Computed values

tetragonal Hf2ZrP2 [#127] was studied in r2SCAN, where its bulk modulus B equals 150 GPa. Within HSE06, N on W's site in Zn3WN4 [Pmn21] is found to have a (3+/2+) level relative to the valence band maximum of 1.19 eV, a (3+/2+) level's depth below the conduction band minimum of 2.65 eV, a (2+/+) level relative to the valence band maximum of 1.62 eV, a (2+/+) level's depth below the conduction band minimum of 2.22 eV, a (+/−) level relative to the valence band maximum of 1.67 eV and a (+/−) level's depth below the conduction band minimum of 2.17 eV. The (0001) surface of TiRuP [P-62m] (ending in Ru3P2 over Ti3P and, on the other side, ending in Ti3P over Ru3P2) was studied in r2SCAN, where its mean surface energy γ equals 2.48 J m-2 and its mean direction-averaged surface stress (tensile positive) equals 0.7 N/m. monoclinic MgZn2Al6 [#12] was studied in r2SCAN, where its atomic volume equals 16.3 Å^3/atom. rhombohedral Lu2AsTe [#160] was studied in PBEsol, where its lowest zone-centre optic mode frequency (negative when imaginary) equals 101.1 cm^-1, its 300 K lattice-scattering resistivity in the basal plane equals 24.47 uOhm cm, its phonon-limited resistivity along the c axis at 300 K equals 133.9 uOhm cm, its EPC constant λ equals 0.267 and its electron mean free path at 300 K equals 6.679 nm. Within r2SCAN, orthorhombic Sc4AlSnN [#63] is found to have an ε_2 at 0.5 eV excluding the intraband (Drude) term of 16, an ε_2 at 0.75 eV excluding the intraband (Drude) term of 29, an ε_2 at 1 eV excluding the intraband (Drude) term of 26, an ε_2 at 1.25 eV excluding the intraband (Drude) term of 31, an ε_2 at 1.5 eV excluding the intraband (Drude) term of 25 and an ε_2 at 2 eV excluding the intraband (Drude) term of 14. Within r2SCAN, monoclinic ordered Ba0.2Sr0.8O [#12] is found to have a m_e* of 0.53 m_e. Within HSE06, Nb3TeI7 [P63mc] is found to have a calculated energy band gap of 1.23 eV. Within r2SCAN+U, triclinic Zn2MnSbO6 [#1] is found to have a vib. free energy (50 K) of 66 meV atom⁻¹, a vib. free energy (100 K) of 64 meV atom⁻¹, a vib. free energy (200 K) of 56 meV atom⁻¹, a vib. free energy (298 K) of 40 meV atom⁻¹, a vib. free energy (600 K) of -46 meV atom⁻¹ and a vib. free energy (1000 K) of -215 meV atom⁻¹. tetragonal ordered In0.8Al0.2P0.6Sb0.4 [#119] was studied in WC (remark: doubtful: it includes the strain energy of another functional's geometry), where its formation energy equals -0.14 eV per atom. tetragonal PtSi (platinum monosilicide) [#129] was studied in r2SCAN, where its Pt–Si nearest-neighbor distance equals 2.41 angstrom. Within r2SCAN, rhombohedral Mg8Ag6Sn [#148] is found to have a density of electronic states at ε_F of 0.36 per eV per atom. Within r2SCAN+D3(BJ), rhombohedral ordered NaGaS1.5Se0.5 [#160] is found to have an atomic volume of 25.3 Å^3/atom. Th(AsO4)Cl [C2/m] was studied in r2SCAN, where its E above hull equals 0.0 meV atom⁻¹, its cohesive energy per atom equals 5.60 eV per atom, its ρ_calc equals 5.60 g/cm3 and its formation energy with SOC equals -2.537 eV per atom. Within r2SCAN, hexagonal Zr6IrIn2 [#189] is found to have a total m_s (with SOC) of 0.99 μB per formula unit. monoclinic BaCuScSe3 [#11] was studied in r2SCAN+rVV10, where its bulk modulus B equals 54 GPa. Within r2SCAN+U, orthorhombic Bi2NiUO8 [#65] is found to have a mean atoms-in-molecules (AIM) basin volume for Bi of 15.2 Å3, a mean atoms-in-molecules (AIM) basin volume for Ni of 10.1 Å3, a mean atoms-in-molecules (AIM) basin volume for U of 14.4 Å3 and a mean atoms-in-molecules (AIM) basin volume for O of 14.2 Å3. PdAgCuS4 [Imma] (at 3 GPa) was studied in PET-MAD-S 1.6 (machine-learned potential), where its atomic volume equals 18.0 Å^3/atom. Within r2SCAN shifted to the HSE06 gap, monoclinic RaAm(PO4)2 [#15] is found to have a calculated absorption edge offset above E_g of 0.04 eV, a direct-transition absorption coefficient α(589 nm) of 2.1 per μm and an ideal solar conversion efficiency of a 0.5 micron thick PV cell without phonon-assisted absorption of 20.5 %. Within r2SCAN, orthorhombic Ta3AuN [#63] is found to have a Re ε_r at 633 nm wavelength of 4.6 and an imaginary part of the dielectric function at 633 nm of 22. Tl2CeF6 [Immm] was studied in r2SCAN, where its mean atoms-in-molecules (AIM) basin volume for Tl equals 29.2 Å3, its mean atoms-in-molecules (AIM) basin volume for Ce equals 15.1 Å3 and its mean atoms-in-molecules (AIM) basin volume for F equals 15.0 Å3. orthorhombic ScPO4 (scandium(III) phosphate) [#65] was studied in PBEsol, where its transverse elastic wave velocity in the polycrystal equals 5.588 km s⁻¹ and its elastic-constant Debye temperature T_D equals 873.0 K. Within r2SCAN with HSE06 band edges, interstitial hydrogen in hexagonal BaAl(BO3)F2 (barium aluminum borate difluoride) [#190] (optimal growth conditions for forming the defect) is found to have a defect formation energy E^f for a mid-gap Fermi level of 1.93 eV. Within PBEsol, monoclinic KS9 [#5] is found to have a bulk modulus B of 5 GPa. rhombohedral BiGaO3 [#161] was studied in r2SCAN, where its ρ_calc equals 8.926 g/cm3, its average nearest-neighbor distance equals 2.009 angstrom, its a equals 5.536 angstrom, its unit cell dimension c equals 13.74 angstrom and its mean bond length between the Ga site and its 6 nearest neighbours equals 2.010 angstrom. rhombohedral Rb2K2BeAs2 [#166] (calculated at 300 K) was studied in r2SCAN+rVV10, where its lattice thermal conductivity κ_L equals 1.1 W/(m K), its lattice contribution to thermal conductivity in the isotopically pure limit equals 1.1 W/(m K), its lattice thermal conductivity at a crystallite size of 100 nm equals 0.91 W/(m K), its lattice heat diffusivity equals 0.99 mm²/s, its heat capacity at constant volume (C_v) equals 1.08 MJ/(m³ K) and its heat-capacity-weighted anharmonic linewidth-to-frequency ratio in percent equals 3.2. Within r2SCAN, tetragonal NaInCl4 (sodium tetrachloroindate) [#82] (remark: doubtful) is found to have an atomic volume of 33.5 Å^3/atom. Within dielectric-dependent PBE0, an a-Si0.5Zr0.5O1.45N0.36/GaN stack (remark: a learned potential made the glass) is found to have a calculated E_g of the dielectric of 5.755 eV. Within r2SCAN+rVV10, a film of I4/mmm HfH2(101) on I4/mcm Mo2B(211) is found to have a work of interfacial separation of 3.83 J m-2, a minimum atom–atom distance between film and substrate of 1.86 angstrom and a ΔΦ (film relative to the substrate) of -1.02 eV. A neutral sulfur antisite on the selenium site in tetragonal ordered ZnS0.25Se0.25Te0.5 [#82] (supercell of 32 atoms) was studied in HSE06, where its calculated widest band gap in the vicinity of the Fermi level equals 2.338 eV and its calculated E_LUMO − E_HOMO equals 2.338 eV. Within r2SCAN, soddyite (U2SiO8·2H2O) is found to have an E above hull of 4 meV atom⁻¹, a cohesive energy per atom of 5.56 eV per atom, a ρ_calc of 5.13 g/cm3 and a formation energy with SOC of -2.435 eV per atom. Experimentally, it has a density of 5.088 g/cm³ (soddyite, from X-ray cell) and a formation enthalpy of -4045 kJ/mol for U2SiH4O10, or -2.466 eV per atom (at 298 K, by oxide melt solution calorimetry). Within MS0, a (001)-oriented orthorhombic BaMgO2 surface [#62] (film thickness 12.0 Å) is found to have a surface electron affinity (EA) of 1.43 eV.